Computed values

Calculations on monoclinic K2NbO3(OH) in Cm, #8 with DFT (r2SCAN) yield a crystallographic density D_x of 3.63 g cm⁻³, a formation energy with respect to competing phases of 5 meV per atom and a cohesive energy per atom of 5.00 eV/atom.
With DFT-PBEsol, we obtain for tetragonal YRu2P2 in I4/mmm, #139 a majority-minus-minority spin polarisation of the current of 0.0 %.
With HSE06@PBE, we obtain for rhombohedral GaBAsSb in R3m, #160 (+0.8% equibiaxial strain in (0001)) a calculated smallest direct gap of 1.410 eV.
When CeCuGe (P63/mmc) is measured, the ordered moment is 1.11 μB (for Ce, 1.5 K, neutron powder diffraction) and the saturation moment per atom is 0.4 μB (powder, 4.2 K, magnetization to 35 T extrapolated to zero field). With DFT (r2SCAN), we obtain for CeCuGe in P63/mmc (remark: the magnetic order is undecided) a largest atomic magnetic moment of 0.97 μ_B, a saturation magnetization of 0.19 T, a modulus of the electron spin polarization P(E_F) of 79 % and an energy of the lowest non-ferromagnetic order relative to the ferromagnetic state of 2 meV per magnetic atom.
Experiment gives Na3Sb (hexagonal, P63/mmc) a band gap of 1.1 eV (n-type photocathode). Calculations on hexagonal sodium antimonide in P6_3/mmc, #194 (-1% equibiaxial strain in (0001)) with DFT-PBEsol yield a calculated VBM–CBM gap of 0.46 eV.
Calculations on tetragonal indium antimonate in I4_1md, #109 with r²SCAN+rVV10 yield a calculated Kane energy E_P of the lowest direct interband transition of 0.00 eV.
Calculations on rhombohedral Fe3Al3O8 in R-3m, #166 with DFT-PBE yield a largest atomic magnetic moment of 3.54 μ_B, a saturation magnetization of 0.00 T, a modulus of the electron spin polarization P(E_F) of 0.0 % and an energy of the lowest non-ferromagnetic order relative to the ferromagnetic state of -17 meV per magnetic atom.
With VASP (PBEsol with hybrid band edges), we obtain for CuAlS2, doped with 10^18.5 cm⁻³ Zn, grown at 650 °C with anion share 1 and copper share 0.75 a log₁₀ of the solute saturation concentration in cm⁻³ of 20.46 and a dopant supersaturation of -0.441 eV.
With an optimally tuned hybrid (PBE-based), we obtain for rhombohedral Rb2Th2P3F in R-3m, #166 a tuned short-range exact-exchange mixing parameter of 14.3 % and a quadratic spread of the Wannier function used to tune the functional of 3.57 Å².
With MACE-MPA-0 (machine-learned potential), we obtain for half-Heusler LiAlSi (+2% equibiaxial strain in (110), other strain components zero) (remark: without LO-TO splitting) a highest Γ-point phonon frequency of 330 cm⁻¹.
With DFT (r2SCAN), we obtain for BaIrSi3 in I4mm a crystallographic density D_x of 7.09 g cm⁻³, a cohesive energy per atom of 5.19 eV/atom and a DOS at the Fermi level of 0.34 per eV per atom.
With PBEsol, with HSE06's band energies, we obtain for LiBe2AlTe4 in I-4 (carriers: holes) a percentage of hole resistivity due to acoustic phonon scattering (rounded to the nearest 5%) of 15 % and a density of states effective mass m*_d of holes from HSE06 bands of 0.70 mₑ.
Calculations on cubic KCaCoH6 in F-43m, #216 with DFT (r2SCAN) yield a crystallographic density D_x of 2.45 g cm⁻³, a formation energy with respect to competing phases of -2 meV per atom and a cohesive energy per atom of 2.84 eV/atom.
Calculations on cubic Ba2CaWH6 in Fm-3m, #225 with DFT (r2SCAN) yield a bulk modulus K of 58 GPa.
Experimentally, UOF4 (R3m) has a volume of 15.56 Å³/atom (diffraction). Calculations on rhombohedral uranium oxide tetrafluoride in R3m, #160 with r²SCAN+rVV10 yield a volume per atom of 15.6 Å^3/atom.
Calculations on Cs2NiCl6 in Fm-3m with r²SCAN+rVV10 yield a crystallographic density D_x of 3.52 g cm⁻³, a formation energy with respect to competing phases of 3 meV per atom and a cohesive energy per atom of 3.12 eV/atom.